thortveitite (Sc2Si2O7) (C2/m, no. 12), praseodymium atom occupying a scandium lattice site (Pr_Sc), in the growth that favours it most
functional: r²SCAN with HSE06 band edges
energy of formation for net charge +1 with the electron chemical potential at the VBM: -0.38 eV
energy of formation for net charge 0 with the electron chemical potential at the VBM: 0.69 eV

Sn3(PO4)2 (P21/c)
functional: r2SCAN
average volume per atom: 17.3 Å³ per atom
experimental value: volume 16.85 Å³/atom (diffraction)

millerite (NiS) (R3m, no. 160)
functional: vdW-DF-cx
total magnetic moment per atom: 0.00 μ_B/atom

C4H12Co2N2O8P2 (P-1)
functional: r²SCAN+U+rVV10
energy above the convex hull: 81 meV per atom
calculated density: 2.51 g/cm3